Simulation summary

Formula & Symmetry & System & Theory & Remark & Result & experiment \\
\hline
Ge5Si4C3 & Pm & - & vdW-DF2 & doubtful: it includes the strain energy of another functional's geometry & formation energy 0.48 eV/atom & - \\
Al$_2$GaHf & I4/mmm, No. 139 & - & DFT-r2SCAN & - & calculated band gap 0.00 eV & - \\
GeMnO$_4$ & Cmmm, No. 65 & - & r²SCAN+U & - & formation energy -1.88 eV/atom & - \\
RuZn$_3$Zr$_2$ & R-3m, No. 166 & - & DFT (LDA) & - & density of states within about 0.4 eV of the Fermi level 0.896 states/eV per atom & - \\
sulvanite Cu3NbTe4 & P-43m & Te vacancy & DD-RSH-CAM & - & transition level above valence band (+1/0) 0.55 eV; transition level below conduction band (+1/0) 1.07 eV; transition level above valence band (0/-1) 1.51 eV; transition level below conduction band (0/-1) 0.12 eV & - \\
SrCa3Cu2O6 & Cm & - & DFT-r2SCAN & - & vibrational free energy (50 K) 54 meV/atom; vibrational free energy (100 K) 53 meV/atom; vibrational free energy (200 K) 43 meV/atom; vibrational free energy (298 K) 25 meV/atom; vibrational free energy (600 K) -70 meV/atom; vibrational free energy (1000 K) -253 meV/atom & - \\
CsRb5Te3 & Pnma & - & DFT-PBEsol & - & volume 48.3 Å³/atom & - \\
sulvanite-type copper tantalum sulfide & - & for T = 300 K & DFT-r2SCAN & - & lattice thermal conductivity 4.9 W/(m K); isotopically pure lattice thermal conductivity 5.0 W/(m K); lattice thermal conductivity in 100 nm grains 2.7 W/(m K); lattice thermal diffusivity 2.7 mm²/s; isochoric heat capacity 1.81 MJ/(m³ K); heat capacity weighted anharmonic linewidth percent of frequency 2.4 & - \\
AsInSe$_3$ & Cmc2$_1$, No. 36 & - & r²SCAN with spin–orbit coupling & The undoped crystal's own electrons and holes change the coefficient by 10 μV/K or more up to 10¹⁸ per cm³ at 900 K, and the second set's often at heavier doping and lower temperature too. Those values hang on the gap, and on giving electrons and holes the same relaxation time. r2SCAN usually makes a gap too narrow. HSE06 gives these bands a gap of 1.12 eV & undoped conductivity over relaxation time (a, 600 K) 0.0020 ×10¹⁸ per Ω m s; undoped conductivity over relaxation time (a, 900 K) 0.082 ×10¹⁸ per Ω m s; undoped conductivity over relaxation time (b, 600 K) 0.00053 ×10¹⁸ per Ω m s; undoped conductivity over relaxation time (b, 900 K) 0.016 ×10¹⁸ per Ω m s; undoped conductivity over relaxation time (c, 600 K) 0.00057 ×10¹⁸ per Ω m s; undoped conductivity over relaxation time (c, 900 K) 0.021 ×10¹⁸ per Ω m s & - \\
MgWO4 & Pbcn & at 600 K & DFT-r2SCAN & - & lattice thermal conductivity (a) 3.0 W/(m K); lattice thermal conductivity (b) 2.9 W/(m K); lattice thermal conductivity (c) 3.0 W/(m K) & - \\
TiRu2O6 & P42/mnm & - & r²SCAN+U & - & magnetic moment 0.00 μB/atom & - \\
C18H20Ag2N4O6S2 & P-1 & - & r²SCAN+rVV10 & - & mean Bader basin volume (Ag) 21.8 Å³; mean Bader basin volume (C) 9.3 Å³; mean Bader basin volume (O) 18.2 Å³; mean Bader basin volume (N) 13.5 Å³; mean Bader basin volume (H) 6.1 Å³; mean Bader basin volume (S) 5.7 Å³ & - \\
Sc3RuPt2Ga3 & P-62m & - & DFT-r2SCAN & metallic, and in good metals electrons carry most of the heat & electronic thermal conductivity by Wiedemann Franz at 300 K 13 W/(m K); bulk over shear modulus 2.57; longitudinal sound speed 4.78 km/s; transverse sound speed 2.42 km/s; mean sound speed 2.71 km/s; Debye temperature 315 K; minimum lattice thermal conductivity 0.81 W/(m K) & - \\
LaCu2Ga2 & I4/mmm & - & DFT-r2SCAN & - & states at the Fermi level 0.55 per eV per atom & - \\
Co$_2$NiPdZr$_2$ & C2/m, No. 12 & - & SevenNet-0 (machine-learned potential) & - & lowest optical phonon at the zone centre (negative if imaginary) 41.92 cm⁻¹ & - \\
Ga$_4$PdRh$_3$Sr$_2$ & P-4m2, No. 115 & - & DFT-r2SCAN & - & mean Bader basin volume (Sr) 17.8 Å³; mean Bader basin volume (Rh) 23.3 Å³; mean Bader basin volume (Pd) 21.0 Å³; mean Bader basin volume (Ga) 16.2 Å³ & - \\
Cs$_2$Li$_2$Se$_4$Th & C2/m, No. 12 & - & r²SCAN+rVV10 & - & volume 29.9 Å³/atom & - \\
Fe$_2$TiZn & P4/mmm, No. 123 & - & DFT-r2SCAN & - & site moments (Ti) -1.01 μB; site moments (Fe) 2.23 μB; site moments (Zn) -0.09 μB & - \\
AgCrP$_2$S$_6$ (silver chromium thiophosphate) & P2/c, No. 13 & uniaxial strain ε = -2.4% along [001] & HSE12s & not the ground state & calculated band gap 2.23 eV & unstrained AgCrP2S6 (P2/c): optical gap 1.32 eV (300 K, absorption onset from transmission and reflection) \\
chlorargyrite (silver chloride) & - & - & DFT-r2SCAN & - & formation energy -0.64 eV/atom & formation enthalpy -127 kJ/mol (298 K) \\
In$_7$Ni$_5$Sc & Imm2, No. 44 & - & DFT-r2SCAN & - & resistivity times mean free path along worst axis 26.8 ×10⁻¹⁶ Ω m² & - \\
C$_3$S$_2$Ti$_6$ & C2/m, No. 12 & +1% isotropic strain within the (100) plane & DFT-HSE06 & - & calculated band gap 0.00 eV & - \\
Y3Ag3ZrTe8 & R-3m & - & DFT-PBEsol & doubtful: the gap is so narrow that the bands may be crossed or inverted & calculated band gap 0.14 eV & - \\
In$_2$Se$_3$ (indium(III) selenide) & I4$_1$md, No. 109 & - & r²SCAN+rVV10 and r²SCAN & signs depend on the cell's orientation & piezoelectric stress coefficient (e15) -0.14 C/m²; piezoelectric stress coefficient (e31) -0.15 C/m²; piezoelectric stress coefficient (e33) 0.10 C/m² & - \\